Simulation summary

tetragonal InCsPo2 (I4/mcm, tetragonal); r2SCAN+rVV10; incompressibility: 18 GPa
monoclinic AlBiNa4O6 (C2, monoclinic); DFT (r2SCAN); incompressibility: 96 GPa
Ar2AgBiF6 (Fm-3m); DFT (r2SCAN); incompressibility: 34 GPa
rhombohedral MoWGe (R3m, rhombohedral); PET-OMat-S (machine-learned potential); incompressibility: 161 GPa
Ca3Fe2Ge3O12 (Ia-3d); r2SCAN+U; incompressibility: 141 GPa
cubic Li2S; DFT (PBEsol); incompressibility: 42 GPa; vs measured: bulk modulus = 41 GPa
orthorhombic Mo3W2Ta (Cmm2, orthorhombic); EAM (force field); incompressibility: 267 GPa
rhombohedral YTlSe2 (R-3m, rhombohedral); DFT (PBEsol); incompressibility: 45 GPa